First-principles data

Sr2RhPt3Sb4 [P-4m2] by DFT-r2SCAN => mean atomic volume 23 A^3/atom
ZnVO7Se2 [P21/c, #14] by r2SCAN+U => mean atomic volume 14 A^3/atom; vs lab value: volume = 14.12 Å³/atom (293 K, diffraction)
Zn3Hg2Mg2S7 [Cm, #8] by MACE-MPA-0 (machine-learned potential) => mean atomic volume 23 A^3/atom
VSn3Cu8Se4S8 [Cm, #8] by DFT-r2SCAN => mean atomic volume 21 A^3/atom
NbFr2SeCl5 [I4mm, #107], +1.5% uniaxial strain along [001] by DFT-PBEsol => mean atomic volume 32 A^3/atom
trinickel diborate kotoite by r2SCANh => mean atomic volume 9 A^3/atom; vs lab value: volume = 9.07 Å³/atom (diffraction)
RhAg2Br6 [P-31m, #162] by r2SCAN+rVV10 => mean atomic volume 27 A^3/atom
Cs2MoOBr5 [I4mm] by DFT-r2SCAN => mean atomic volume 35 A^3/atom
AgK2OBr [P4/mmm, #123] by DFT-PBEsol => mean atomic volume 24 A^3/atom
LaHAt2 [R3m] by HSE06+D3 => mean atomic volume 32 A^3/atom
Ca2SnO4 [Pbam] by DFT-PBEsol => mean atomic volume 13 A^3/atom; vs lab value: volume = 13.02 Å³/atom (diffraction)
Cs2LiNpCl6 [Fm-3m] by r2SCAN+U => mean atomic volume 30 A^3/atom